Computed values

tetragonal lead(II) titanate (P4mm, tetragonal), under 10 GPa pressure by DFT-PBEsol (remark: doubtful) -> cell parameter along the c axis 3.910 Å, (V − V0)/V0 -8.862 %; vs lab value: PbTiO3 (tetragonal perovskite, P4mm) at ambient pressure: a = 3.902, c = 4.143 Å
Pb2HfSnO6 (I4/m, tetragonal), +0.8% biaxial strain parallel to (100) by DFT-PBEsol -> cell parameter along the c axis 8.321 Å, density 9.815 g cm⁻³, average nearest-neighbor distance 2.181 Å, shortest Pb–neighbor distance in the first coordination shell 2.643 Å, longest Pb–neighbour distance in the first coordination sphere 3.192 Å, strain perpendicular to the (100) plane -0.710 %
KPtS6I (P312, trigonal), +1.5% biaxial strain parallel to (10-10) by DFT-PBEsol -> cell parameter along the c axis 7.507 Å, density 3.736 g cm⁻³, average nearest-neighbor distance 2.460 Å, shortest Pt–neighbor distance in the first coordination shell 2.345 Å, longest Pt–neighbour distance in the first coordination sphere 2.352 Å, strain perpendicular to the (10-10) plane -1.244 %
delafossite CuLaO2 (R-3m, rhombohedral) by DFT-PBEsol (remark: doubtful) -> cell parameter along the c axis 16.81 Å; vs lab value: a = 3.833, c = 17.092 Å (delafossite)
w-boron nitride (P6_3mc, hexagonal), -1.2% biaxial strain parallel to (10-10) by DFT-PBEsol -> cell parameter along the c axis 4.154 Å, density 3.579 g cm⁻³, average nearest-neighbor distance 1.548 Å, shortest B–neighbor distance in the first coordination shell 1.548 Å, longest B–neighbour distance in the first coordination sphere 1.558 Å, strain perpendicular to the (10-10) plane 0.257 %; vs lab value: unstrained BN (w-BN, P63mc): a = 2.55, c = 4.213 Å (298 K, X-ray structural analysis); unstrained BN (wurtzite, P63mc): density = 3.49 g/cm³ (296 K)
In3AlN4 (R3m, rhombohedral), -3% biaxial strain parallel to (10-10) by DFT-PBEsol -> cell parameter along the c axis 32.75 Å, density 6.456 g cm⁻³, average nearest-neighbor distance 2.027 Å, shortest N–neighbor distance in the first coordination shell 1.841 Å, longest N–neighbour distance in the first coordination sphere 2.149 Å, strain perpendicular to the (10-10) plane 2.817 %
2H-elemental silicon, +0.8% uniaxial strain parallel to [11-20] by DFT-PBEsol -> cell parameter along the c axis 6.319 Å, density 2.315 g cm⁻³, average nearest-neighbor distance 2.349 Å, shortest Si–neighbor distance in the first coordination shell 2.349 Å, longest Si–neighbour distance in the first coordination sphere 2.367 Å, strain averaged over the two transverse directions -0.159 %; vs lab value: unstrained Si (Fd-3m): density = 2.33 g/cm³ (bulk); unstrained Si (δ, hP4, P63/mmc): a = 3.8, c = 6.28 Å (metastable, decompressed from β-Si)
ZnGa2 (P4/mmm, tetragonal) by DFT-PBE (remark: doubtful) -> cell parameter along the c axis 6.356 Å
anhydrous cadmium sulfate (I-4, tetragonal) by DFT-PBEsol (remark: doubtful) -> cell parameter along the c axis 7.618 Å
W4Se5Te3 (P3m1, trigonal), -0.75% uniaxial strain parallel to [1-100] by PBE+D3(BJ) -> cell parameter along the c axis 26.33 Å, density 9.820 g cm⁻³, average nearest-neighbor distance 2.582 Å, shortest W–neighbor distance in the first coordination shell 2.537 Å, longest W–neighbour distance in the first coordination sphere 2.713 Å, strain averaged over the two transverse directions 0.124 %
RbN3 (P4/mmm), +3% biaxial strain in the (100) plane by DFT-r2SCAN -> cell parameter along the c axis 5.740 Å, density 2.601 g cm⁻³, average nearest-neighbor distance 1.676 Å, shortest N–neighbor distance in the first coordination shell 1.183 Å, longest N–neighbour distance in the first coordination sphere 1.183 Å; vs lab value: unstrained RbN3 (I4/mcm): density = 2.79 g/cm³
delafossite copper aluminum dioxide (R-3m, rhombohedral), +0.75% uniaxial strain parallel to [11-20] by DFT-PBEsol -> cell parameter along the c axis 16.91 Å, density 5.099 g cm⁻³, average nearest-neighbor distance 1.868 Å, shortest Al–neighbor distance in the first coordination shell 1.905 Å, longest Al–neighbour distance in the first coordination sphere 1.914 Å, strain averaged over the two transverse directions -0.130 %; vs lab value: unstrained CuAlO2 (delafossite, R-3m): a = 2.852, c = 16.83 Å (powder X-ray diffraction); unstrained CuAlO2 (rhombohedral, R-3m): density = 5.104 g/cm³ (X-ray)
RbAgCuBr4 (P4_2/mmc, tetragonal), -1% biaxial strain parallel to (100) by DFT-PBEsol -> cell parameter along the c axis 9.354 Å, density 4.041 g cm⁻³, average nearest-neighbor distance 2.591 Å, shortest Br–neighbor distance in the first coordination shell 2.417 Å, longest Br–neighbour distance in the first coordination sphere 2.616 Å, strain perpendicular to the (100) plane 0.732 %
β-sodium azide, +2% uniaxial strain parallel to [11-20] by DFT-PBEsol (remark: doubtful: the cells may differ in a second way, such as a distortion that only some of them made, so their differences needn't come from the stated change) -> cell parameter along the c axis 15.18 Å, density 1.869 g cm⁻³, average nearest-neighbor distance 1.503 Å, shortest Na–neighbor distance in the first coordination shell 2.465 Å, longest Na–neighbour distance in the first coordination sphere 2.524 Å, strain averaged over the two transverse directions -1.298 %; vs lab value: unstrained NaN3 (F5_1, trigonal, R-3m): density = 1.846 g/cm³; unstrained NaN3 (NaHF2 type, R-3m): a = 3.63, c = 15.2 Å (hexagonal axes)
AlBAs2 (P-4m2, tetragonal), +1% uniaxial strain parallel to [100] by DFT-PBEsol -> cell parameter along the c axis 5.405 Å, density 4.292 g cm⁻³, average nearest-neighbor distance 2.219 Å, shortest Al–neighbor distance in the first coordination shell 2.404 Å, longest Al–neighbour distance in the first coordination sphere 2.410 Å, strain averaged over the two transverse directions -0.181 %
GaAl2BN4 (I-42m, tetragonal), -0.8% biaxial strain parallel to (100) by DFT-PBEsol -> cell parameter along the c axis 8.253 Å, density 4.261 g cm⁻³, average nearest-neighbor distance 1.716 Å, shortest Ga–neighbor distance in the first coordination shell 1.968 Å, longest Ga–neighbour distance in the first coordination sphere 1.968 Å, strain perpendicular to the (100) plane 0.750 %
KZnAs (P6_3/mmc, hexagonal) by DFT-PBEsol (remark: doubtful) -> cell parameter along the c axis 10.16 Å; vs lab value: a = 4.23, c = 10.234 Å (diffraction)
LuNi2Ga2 (I4/mmm) by DFT-r2SCAN (remark: doubtful) -> cell parameter along the c axis 10.01 Å
γ-molybdenum monocarbide, -0.75% uniaxial strain parallel to [11-20] by DFT-PBEsol -> cell parameter along the c axis 2.809 Å, density 8.863 g cm⁻³, average nearest-neighbor distance 2.176 Å, shortest C–neighbor distance in the first coordination shell 2.176 Å, longest C–neighbour distance in the first coordination sphere 2.182 Å, strain averaged over the two transverse directions 0.163 %; vs lab value: unstrained MoC (γ, Bh, P-6m2): a = 2.91, c = 2.82 Å; unstrained MoC (γ, hexagonal, P-6m2): density = 8.65 g/cm³
AlB2-type niobium diboride, +1% uniaxial strain parallel to [11-20] by DFT-PBEsol -> cell parameter along the c axis 3.276 Å, density 6.929 g cm⁻³, average nearest-neighbor distance 1.998 Å, shortest Nb–neighbor distance in the first coordination shell 2.423 Å, longest Nb–neighbour distance in the first coordination sphere 2.434 Å, strain averaged over the two transverse directions -0.223 %; vs lab value: unstrained NbB2 (hexagonal, P6/mmm): density = 6.8 g/cm³ (298 K); unstrained NbB2 (ε, AlB2 type, P6/mmm): a = 3.089, c = 3.3 Å